| formula | symmetry | method | remark | result | experiment |
|---|---|---|---|---|---|
| LaCrAsO | P4/nmm, No. 129 | r2SCAN meta-GGA | - | largest atomic magnetic moment 3.09 Bohr magnetons; μ_0M_s 0.00 T; unsigned degree of spin polarisation at E<sub>F</sub> 0.00 %; energy gain of the FM state over the most stable alternative spin configuration -171 meV per magnetic atom | ordered moment = 1.568 μB (for Cr, 295 K, neutron powder diffraction at room temperature) |
| Li<sub>2</sub>Co<sub>2</sub>Rh<sub>2</sub>Ga<sub>5</sub> | Cmcm, No. 63 | r2SCAN meta-GGA | the magnetic order is undecided | largest atomic magnetic moment 1.71 Bohr magnetons; μ_0M_s 0.26 T; unsigned degree of spin polarisation at E<sub>F</sub> 33 %; energy gain of the FM state over the most stable alternative spin configuration 1 meV per magnetic atom | - |
| Bi<sub>2</sub>MgMnO<sub>6</sub> | R3, No. 146 | r2SCAN meta-GGA | - | largest atomic magnetic moment 2.47 Bohr magnetons; μ_0M_s 0.00 T; energy gain of the FM state over the most stable alternative spin configuration -5 meV per magnetic atom | - |
| LiCoMnO4 | Imma | r2SCAN meta-GGA | - | largest atomic magnetic moment 2.54 Bohr magnetons; μ_0M_s 0.00 T; energy gain of the FM state over the most stable alternative spin configuration -3 meV per magnetic atom | - |